Computed values

Experimentally, PtAs2 (Pa-3) has a volume of 17.71 Å³/atom (diffraction). At the r2SCAN level, pyrite-type PtAs2 shows an average volume per atom of 18.1 Å³ per atom.